DFT results

With hybrid DFT (HSE06), we obtain for Ba1 O6 Te1 Zr1 (P-31c, no. 163) a calculated band gap of 4.62 eV.

Calculations on C5 Ti4 Zr1 (I4/m, no. 87) (fixed TaTi₄C₅ cell) with SCAN yield a calculated band gap of 0.00 eV.

Calculations on Sr2CdTeO6 (P21/c) with DFT (r2SCAN) yield a calculated band gap of 2.56 eV. When Sr2CdTeO6 (P21/c) is measured, the band gap is 3.8 eV (powder, diffuse reflectance).

Calculations on Ge1 S4 Th5 (Immm, no. 71) with hybrid DFT (HSE06) yield a calculated band gap of 0.00 eV.

With DFT-PBEsol, we obtain for Ag3 Ca1 Zn2 (Cmmm, no. 65) a calculated band gap of 0.00 eV.

Calculations on Cl2 O1 Ru1 (Immm, no. 71) (under an applied pressure of 4 GPa) with optB88-vdW yield a calculated band gap of 0.00 eV.

Calculations on Mg2 S1 Se1 (I-42d, no. 122) with DFT (r2SCAN) yield a calculated band gap of 3.64 eV.

Calculations on ZnIrF6 (R-3) with DFT (LDA) yield a calculated band gap of 0.00 eV.

With hybrid DFT (HSE06), we obtain for Ag2 Cu1 Zn1 (P4mm, no. 99) a calculated band gap of 0.00 eV.

With DFT (r2SCAN), we obtain for C1 Co2 La2 Si2 (C2/m, no. 12) a calculated band gap of 0.00 eV.

Calculations on zinc-blende CdTe (F-43m, no. 216) with DD-RSH-CAM with spin-orbit coupling yield a calculated band gap of 1.67 eV. In the lab, it shows a band gap of 1.5 eV (sphalerite, at Γ).

Calculations on Mg3 Se2 Te3 Zn2 (R3m, no. 160) with PBE0 yield a calculated band gap of 2.50 eV.